LiCuRuF₆ (C2, No. 5) | r²SCAN+rVV10 | maximum local magnetic moment: 0.76 μ_B | net magnetization: 0.24 T | energy gain of the FM state over the most stable alternative spin configuration: 6 meV per magnetic atom
BaAlSi (P-6m2, No. 187) | DFT-PBEsol | electronic density of states near the Fermi level (within about 0.2 eV): 0.584 states/eV per atom | average band velocity magnitude at EF: 4.137 10⁵ m/s | Drude plasma energy ħω_p averaged over directions: 3.439 eV | intraband plasma frequency ωp (E ∥ ab): 3.865 eV | c-axis Drude plasma frequency: 2.365 eV | direction-averaged ρλ: 20.26 10⁻¹⁶ Ω m²
Cs2Li2SiO4 (P-1), -1.2% biaxial strain in the (100) plane | HSE06@PBE | computed electronic band gap: 5.6 eV
zincblende zinc(II) oxide, external pressure of 10 GPa | GLLB-SC | computed direct band gap: 2.290 eV [expt.: ZnO (zinc blende, F-43m) at ambient pressure: band gap = 3.27 eV]
VOs (Pm-3m, No. 221) | DFT (r2SCAN) | D_calc: 14.69 g/cm3 | decomposition energy ΔEd (compound minus competing phases): 13 meV per atom | cohesion energy: 6.72 eV atom⁻¹ | electronic DOS g(EF): 0.76 per eV per atom
Ti₃NbO₈ (P2/m, No. 10) | DFT (r2SCAN) | D_calc: 4.69 g/cm3 | decomposition energy ΔEd (compound minus competing phases): 15 meV per atom | cohesion energy: 6.78 eV atom⁻¹ | electronic DOS g(EF): 0.39 per eV per atom
2H-aluminium nitride, density: 18, kelvin: 300, masses: electron 0.31 hole 1.78 | the equilibrium of donors and electrons | EC − EF at room temperature: 0.32 eV | degree of self-compensation of the dopant by native point defects: 0.0 %
Nb₂VCN₂ (I4mm, No. 107) | PET-OMAD-S (machine-learned potential) | elastic constant C44: 116.9 GPa | ν (Hill average): 0.273 | longitudinal acoustic velocity (polycrystalline average): 8.029 km s⁻¹ | transverse elastic wave velocity in the polycrystal: 4.485 km s⁻¹ | Debye temperature from elastic constants: 687.2 K
PtGeBr₆ (R-3, No. 148) | hybrid DFT (HSE06) | computed minimum direct band gap: 1.88 eV
half-Heusler HfCoSb | r²SCAN+rVV10 | formation enthalpy: -0.7 eV atom⁻¹
lithium iodate (P6₃, No. 173) | PBE0 | computed direct band gap: 5.689 eV
HfZrTiN₃ (P3m1, No. 156), O incorporated on the N sublattice (next to 3 Hf and 3 Zr), substituted fraction x = 1/12 | rSCAN (remark: doubtful: it includes the strain energy of another functional's geometry) | ΔE_sub: -1.2 eV
La₂ScTiO₆ (P4/mmm, No. 123), external pressure of 4.5 GPa | DFT-PBE | unit cell dimension a: 5.630 Å | lattice constant c: 3.987 Å | D_calc: 6.132 g/cm3 | nearest-neighbor distance averaged over all atoms: 2.133 Å | min. O–1NN distance: 1.943 Å | longest O–neighbour distance in the first coordination sphere: 2.037 Å
RbTlPtO₂ (Imm2, No. 44) | hybrid DFT (HSE06) | volume per atom: 19 Å^3/atom
LiNbO3-type zinc metagermanate (R3c, No. 161) | DFT (r2SCAN) | computed electronic band gap: 2.5 eV
AlAg3 (Pm-3m) | DFT-PBEsol (remark: doubtful) | electronic density of states near the Fermi level (within about 0.4 eV): 0.293 states/eV per atom | GH: 33.65 GPa | E_VRH: 92.29 GPa | ν (Hill average): 0.371 | longitudinal acoustic velocity (polycrystalline average): 4.277 km s⁻¹ | transverse elastic wave velocity in the polycrystal: 1.936 km s⁻¹
B2 RuHf (Pm-3m, No. 221) | DFT-PBEsol (remark: without LO-TO splitting) | highest-frequency Γ mode without LO–TO splitting: 172 cm^-1
ScInGaN₃ (P3m1, No. 156) | SCAN | hole effective mass (harmonic mean over directions): 0.646 m_e
BiSbSeTe₂, freestanding sheet, double layer, interlayer rotation 180°, Te at the Bi top site | MACE-MPA-0+D3(BJ) (machine-learned potential) | adhesion energy between the two layers: 0.421 J m-2
fcc lanthanum metal, (001) in-plane biaxial strain of +2% | DFT (r2SCAN) (remark: doubtful) | energy relative to the unstrained structure: 2.629 meV per atom
VWF6 (R-3) | r²SCAN+U | volume per atom: 14 Å^3/atom
rock-salt LaSb (Fm-3m) | DFT-PBE | volume per atom: 35 Å^3/atom [expt.: volume = 34.35 Å³/atom (diffraction)]
LaAcAl₂O₆ (P4/mmm, No. 123) | hybrid DFT (HSE06) | computed minimum direct band gap: 5.24 eV | computed Eg^SOC: 5.10 eV
D022 TiAl3 (I4/mmm), +0.75% biaxial strain in the (001) plane | DFT-PBEsol | unit cell dimension a: 3.844 Å | lattice constant c: 8.530 Å | D_calc: 3.395 g/cm3 | nearest-neighbor distance averaged over all atoms: 2.718 Å | min. Al–1NN distance: 2.718 Å | longest Al–neighbour distance in the first coordination sphere: 2.871 Å [expt.: unstrained TiAl3 (D0_22, I4/mmm): a = 3.846, c = 8.594 Å; unstrained TiAl3 (I4/mmm): density = 3.4 g/cm³]